r²SCAN run on Nd2NCl2F (Ibam) (remark: 4f levels left out) finished: energy above the convex hull = 0.0 meV per atom, density = 5.62 g/cm^3
r²SCAN run on trigonal NiMnSe2 (P-3m1, No. 164), (10-11) facet, terminated by a half-occupied layer of Ni over Se, from the bulk band edges finished: surface ionization potential = 5.15 eV
HSE06 run on SrCa3Cu4 (P3m1), -1% uniaxial strain along [1-100] finished: calculated band gap = 0.00 eV
r²SCAN run on monoclinic HfF4 (C2/c, No. 15) finished: volume = 12.0 A^3/atom; vs experiment: volume = 11.89 Å³/atom (diffraction)